DFT results

Task: estimate the r²SCAN result for monoclinic In2Ca3Ge4 in C2/m, #12.
Answer: density of states within about 0.2 eV of the Fermi level 0.124 states/eV per atom

Q: What does r²SCAN give for a (001)-oriented orthorhombic NiHf3O surface in Cmcm, #63 (no spin)?
A: The surface energy is 1.9 J/m².

Task: estimate the PBE0 result for chalcopyrite GaCuSe2.
Answer: bulk modulus 66 GPa
When it is measured, the bulk modulus is 71 GPa (chalcopyrite).

Q: What does r²SCAN give for a neutral vacant Sc site (Va_Sc) in monoclinic ScY7O12 in C2/c, #15 (Sc-rich)?
A: The unrelaxed formation energy is 15.80 eV and the change of net moment is 1 μB.

Q: What does r²SCAN give for orthorhombic Sn6Zn3Ca2 in Cmcm, #63?
A: The elastic constant (C44) is 25.7 GPa, the elastic constant (C55) is 22.5 GPa and the elastic constant (C66) is 22.6 GPa.

Q: What does r²SCAN give for triclinic BeLiBO3 in P-1, #2?
A: The energy above hull is 10 meV/atom, the cohesive energy is 6.04 eV/atom and the density is 2.46 g/cm³.

Task: estimate the r²SCAN+U result for orthorhombic MnY3O6 in Cmc2_1, #36.
Answer: rms displacement along one axis at 0 K (Y) 0.035 Å, rms displacement along one axis at 0 K (Mn) 0.040 Å and rms displacement along one axis at 0 K (O) 0.056 Å

Q: What does r²SCAN give for a (110)-oriented tetragonal ZnPd2Sc3 surface in P4/mmm, #123 (4.7 Å film)?
A: The mean distance to the nearest neighbour is 2.664 Å, the distance between the film's outermost nuclei is 2.393 Å and the shortest distance between two atoms is 2.624 Å.

Q: What does r²SCAN give for LaPd2Zn10 in Fmmm?
A: The mean Bader basin volume (La) is 21.7 Å³, the mean Bader basin volume (Pd) is 17.8 Å³ and the mean Bader basin volume (Zn) is 15.2 Å³.

Q: What does r²SCAN give for cubic In2Sc6O in Fm-3m, #225?
A: The nearest neighbours (Sc–O) is 2.25 Å and the nearest neighbours (Sc–In) is 3.18 Å.

Task: estimate the HISS result for stannite Cu2ZnGeSe4 in I-42m (+2% biaxial strain in the (001) plane, other dimensions held).
Answer: calculated band gap 1.3 eV
In experiments on unstrained Cu2ZnGeSe4 (I-4), the band gap is 1.38 eV (powder, diffuse reflectance).

Q: What does r²SCAN with HSE06 band edges give for the C self-interstitial (C_i) in 15R-SiC (in the growth that favours it most)?
A: The formation energy with Fermi level in mid gap is 6.25 eV.

Q: What does r²SCAN give for tetragonal Ni4CoV3 in I4/mmm, #139?
A: The width of hyperbolic range is 0.00 eV and the mean interband ε2 from 800 to 2500 nm is 54.

Task: estimate the GGA-PBEsol result for tetragonal Ga2CuAuSe4 in I-4, #82.
Answer: shear modulus (Hill average) 24.00 GPa, Young's modulus (Hill average) 64.48 GPa, elastic constant C11 90.13 GPa, elastic constant C12 58.77 GPa, elastic constant C13 58.15 GPa and elastic constant C33 87.66 GPa

Q: What does HSE give for rhombohedral ZnAg3Li3F8 in R-3m, #166?
A: The calculated least direct gap is 3.87 eV, the calculated band gap with spin-orbit coupling is 3.75 eV and the calculated least direct gap with spin-orbit coupling is 3.75 eV.

Task: estimate the r²SCAN+rVV10 result for a (01-12)-oriented trigonal Na2SO3 surface in P-3, #147.
Answer: surface energy 0.6 J/m²